At the r²SCAN level, MnZrP (P-62m) shows a largest atom-resolved magnetic moment of 3.13 Bohr magnetons, a volume magnetization μ0M of 0.00 T, an absolute spin polarisation at the Fermi level of 0.0 % and an energy gain of the FM state over the most stable alternative spin configuration of -53.7 meV per magnetic atom. Experiment gives MnZrP (orthorhombic TiNiSi-type, Pnma) a saturation moment per atom of 0.6 μB (2 K, magnetometry).
According to HSE, AgMoO2(AsO4) (P212121) has a calculated band gap of 3.00 eV.
At the GGA-PBE level, Mo3Li4O8 (R3m) shows a density of 5.12 g/cc, an E_hull (compound itself excluded from the hull) of 24 meV/atom and a cohesion energy of 5.39 eV per atom.
At the GGA-PBEsol level, IrCuAl2 (P-6m2) (on the lattice of AgCuAl2) shows a density of states within about 0.2 eV of the Fermi energy of 0.546 states/eV per atom.
At the PET-OMAD-S (machine-learned potential) level, AlSc2C2 (I4/mmm) shows a G_VRH of 98.00 GPa, an aggregate Young's modulus Y (VRH) of 233.7 GPa, a C11 of 240.6 GPa, a C12 of 74.62 GPa, a C13 of 47.35 GPa and a C33 of 324.9 GPa.
According to GGA-PBEsol, In4Sb3As (P-43m) has a density of 5.652 g/cc, a mean nearest-neighbor separation of 2.731 angstrom, an a-axis length of 6.417 angstrom, an average distance from As to its 4 nearest neighbors of 2.683 angstrom and an average distance from Sb to its 4 nearest neighbors of 2.812 angstrom.
According to r2SCAN+rVV10, half-Heusler LiMgSb (F-43m) has a density of 3.52 g/cc, an E_hull (compound itself excluded from the hull) of -87 meV/atom and a cohesion energy of 2.76 eV per atom.
At the GGA-PBE level, Mo2MgO7 (P42/m) shows a ΔHf of -2.13 eV per atom.